DFT (PBEsol) run on D019 Fe3Ge [P6_3/mmc, #194], +1.2% uniaxial strain along [0001] finished: magnetic moment = 1.6 μB/atom; vs measured: unstrained Fe3Ge (P63/mmc): net moment 1.5 μB/atom (by magnetisation measurements)